Simulation summary

## LaSeBrO$_4$ (space group C2/m, #12)
a learned potential, harmonic, at constant volume, on a structure that the potential relaxed and DFT didn't results
harmonic heat capacity at 298 K by a learned potential: 135.1 J/(mol K)

## Ni3B (space group Pnma)
r²SCAN, quasi-harmonic to first order, at constant pressure, with the electrons' part, if any results
heat capacity at constant pressure at 300 K by r2SCAN: 87.2 J/(mol K)
measured: heat capacity = 89.6 J/(mol K) (298 K)

## Rh$_3$Sn$_7$ (space group Im$\bar{3}$m, #229)
a learned potential, quasi-harmonic to first order, at constant pressure, on a structure that the potential relaxed and DFT didn't results
heat capacity at constant pressure at 300 K by a learned potential: 245 J/(mol K)

## fluorite-type cobalt disilicide (CoSi2) (space group Fm$\bar{3}$m, #225)
GGA-PBEsol results
lowest optical phonon at the zone centre (negative if imaginary): 340.7 cm⁻¹
mean linear thermal expansion coefficient at 300 K: 8.116 10⁻⁶/K
mean Grüneisen parameter at 300 K: 1.675
heat capacity at constant pressure at 300 K: 64.71 J/(mol K)
entropy at 298.15 K: 61.35 J/(mol K)
measured: linear thermal expansion coefficient = 10.14 10⁻⁶/K, heat capacity = 65.47 J/(mol K) (298.15 K), standard entropy = 15.3 cal/(mol K) (CaF2 type, 298 K)

## PbTaO$_4$ (space group C2/c, #15)
PET-MAD, harmonic, at constant volume, on a structure that the potential relaxed and DFT didn't results
harmonic heat capacity at 298 K by a learned potential: 118.2 J/(mol K)

## NaAlSi$_3$O$_8$ (space group C2, #5), element: Na
a learned potential, harmonic, at constant volume, on a structure that the potential relaxed and DFT didn't results
harmonic heat capacity at 298 K by a learned potential: 202 J/(mol K)
measured: NaAlSi3O8 (albite, P-1): heat capacity = 48.96 cal/(mol K) (298 K)

## hexagonal hafnium diboride (HfB2), P = 10 GPa
DFT-LDA results
lowest optical phonon at the zone centre (negative if imaginary): 479.1 cm⁻¹
mean linear thermal expansion coefficient at 300 K: 3.841 10⁻⁶/K
thermal expansion coefficient across the c axis at 300 K: 3.160 10⁻⁶/K
thermal expansion coefficient along the c axis at 300 K: 5.203 10⁻⁶/K
mean Grüneisen parameter at 300 K: 1.320
heat capacity at constant pressure at 300 K: 46.29 J/(mol K)
measured: HfB2 (AlB2 type, P6/mmm) at ambient pressure: heat capacity = 49.45 J/(mol K); HfB2 (C32, P6/mmm) at ambient pressure: linear thermal expansion coefficient = 5.3 10⁻⁶/K; HfB2 (P6/mmm) at ambient pressure: linear thermal expansion coefficient = 5.2 10⁻⁶/K (in the basal plane, 300 K, high-temperature X-ray powder diffraction), linear thermal expansion coefficient = 6 10⁻⁶/K (along c, 300 K, high-temperature X-ray powder diffraction)

## BaTmCuFeO$_5$ (space group P4mm, #99)
PBEsol, harmonic results
vibrational entropy at 298 K by PBEsol: 218.7 J/(mol K)
lowest phonon among the waves that double the cell (negative if imaginary) by PBEsol: 51 cm⁻¹
highest phonon at Γ without the LO shift by PBEsol: 610 cm⁻¹
mean phonon frequency by PBEsol: 281 cm⁻¹
zero-point energy by PBEsol: 52.3 meV per atom
ratio of the lowest phonon gap's upper edge to its lower (1 if there is no gap) by PBEsol: 1

## Li$_2$BeH$_4$ (lithium tetrahydroberyllate) (space group Pc, #7)
a learned potential, harmonic, at constant volume, on a structure that the potential relaxed and DFT didn't results
harmonic heat capacity at 298 K by a learned potential: 82.6 J/(mol K)

## ZrAl$_2$ (zirconium dialuminide) (space group Fd$\bar{3}$m, #227)
PET-MAD corrected by r²SCAN, by thermodynamic integration results
melting point: 2083 K
heat of fusion by a potential corrected by DFT: 107.4 kJ/mol
change of volume on melting by a potential corrected by DFT: 9.9 %
measured: ZrAl2 (P63/mmc): melting point = 1645 °C (congruent)

## ordered K$_2$Te$_{0.75}$Se$_{0.25}$ (space group Pm$\bar{3}$m, #221)
PET-OMAD-S (machine-learned potential) results
mean linear thermal expansion coefficient at 300 K: 26.24 10⁻⁶/K
mean Grüneisen parameter at 300 K: 1.174
heat capacity at constant pressure at 300 K: 75.57 J/(mol K)
entropy at 298.15 K: 142.53 J/(mol K)

## Heusler LiIrGa$_2$, P = 6 GPa
GGA-PBEsol results
lowest optical phonon at the zone centre (negative if imaginary): 167.3 cm⁻¹
mean linear thermal expansion coefficient at 300 K: 10.06 10⁻⁶/K
mean Grüneisen parameter at 300 K: 1.768
heat capacity at constant pressure at 300 K: 92.32 J/(mol K)
entropy at 298.15 K: 125.56 J/(mol K)

## TiVRe$_2$ (space group Fm$\bar{3}$m, #225)
r²SCAN, quasi-harmonic to first order, at constant pressure results
heat capacity at constant pressure at 300 K by r2SCAN: 92.8 J/(mol K)

## tetragonal germanium dioxide (GeO2), P = 12 GPa
GGA-PBEsol results
entropy at 298.15 K: 40.32 J/(mol K)
measured: GeO2 (tetragonal, P42/mnm) at ambient pressure: standard entropy = 9.5 cal/(mol K) (298 K)

## GdCrB$_4$ (space group Cmmm, #65)
PBEsol, quasi-harmonic to first order, at constant pressure, with the electrons' part, if any results
heat capacity at constant pressure at 300 K by PBEsol: 97.2 J/(mol K)

## GaBAs$_2$ (space group P$\bar{4}$m2, #115)
PET-OMAD-S (machine-learned potential) results
entropy at 298.15 K: 101.72 J/(mol K)

## ZrZnAl2 (space group P4/mmm)
r²SCAN, harmonic results
ratio of the lowest phonon gap's upper edge to its lower (1 if there is no gap) by r2SCAN: 1
zero-point energy by r2SCAN: 39.9 meV per atom
vibrational entropy at 298 K by r2SCAN: 108.0 J/(mol K)

## CaPd$_2$P$_2$ (space group I4/mmm, #139)
PET-OMAD-S (machine-learned potential) results
lowest optical phonon at the zone centre (negative if imaginary): 78.16 cm⁻¹
mean linear thermal expansion coefficient at 300 K: 14.12 10⁻⁶/K
mean Grüneisen parameter at 300 K: 2.140
heat capacity at constant pressure at 300 K: 117.80 J/(mol K)
entropy at 298.15 K: 157.60 J/(mol K)

## B$_2$O$_3$ (boron oxide) (space group Cc, #9)
r²SCAN, quasi-harmonic to first order, at constant pressure results
heat capacity at constant pressure at 300 K by r2SCAN: 62.5 J/(mol K)
measured: B2O3 (phase not stated): heat capacity = 62.59 J/(mol K) (298 K)

## CaAuCd (space group P$\bar{6}$2m, #189)
PET-OMAD, quasi-harmonic to first order, at constant pressure, on a structure that the potential relaxed and DFT didn't results
heat capacity at constant pressure at 300 K by a learned potential: 75.3 J/(mol K)

## BePo (beryllium polonide) (space group P6$_3$mc, #186)
r²SCAN, harmonic, at constant volume results
harmonic heat capacity at 298 K by r2SCAN: 42.6 J/(mol K)

## cubic niobium carbide (NbC)
PET-OMAD-S (machine-learned potential) results
mean linear thermal expansion coefficient at 300 K: 8.655 10⁻⁶/K
mean Grüneisen parameter at 300 K: 2.417
heat capacity at constant pressure at 300 K: 38.50 J/(mol K)
entropy at 298.15 K: 40.62 J/(mol K)
measured: linear thermal expansion coefficient = 6.6 10⁻⁶/K (B1 (NaCl), MC_x), heat capacity = 36.8 J/(mol K) (B1), standard entropy = 35.4 J/(mol K) (298 K)

## Ni$_5$Sb (space group C2/m, #12), double counting: fixed, kelvin: 600
PBEsol+DMFT at 600 K with a fixed double counting results
magnetic ions' share of the states at the poorer edge of the gap by DMFT, taken as 0 if there is no gap or a wide band sets it: 0.0 %
electronic heat capacity coefficient by DMFT: 21.6 mJ/(mol K²)

## ZrN$_2$ (space group I4/mcm, #140)
PBEsol, harmonic, at constant volume results
harmonic heat capacity at 298 K by PBEsol: 51.0 J/(mol K)